DFT results

crystal  space group  case  functional  estimated Ce³⁺ 5d→4f emission energy [eV]
KGdSiO4  Pnma, #62  -  an estimate of Ce³⁺'s light (PBEsol ΔSCF and a learned potential's force constants, scaled to measurement)  3.12
YAl2BO6  P21/c  -  an estimate of Ce³⁺'s light (PBEsol ΔSCF and a learned potential's force constants, scaled to measurement)  3.08
La12OCl34  Pm  -  an estimate of Ce³⁺'s light (r2SCAN+U ΔSCF and a learned potential's force constants, scaled to measurement)  3.41
Sr3Lu2Si3O12  Ia-3d, #230  site: Sr  an estimate of Ce³⁺'s light (PBEsol ΔSCF and a learned potential's force constants, scaled to measurement)  2.30
Ba2Sr3Ca(BO3)4  P2/m, #10  -  an estimate of Ce³⁺'s light (r2SCAN+U ΔSCF and a learned potential's force constants, scaled to measurement)  2.45
SrLuMgGa2S6F  P312, #149  -  an estimate of Ce³⁺'s light (r2SCAN+U ΔSCF and a learned potential's force constants, scaled to measurement)  2.30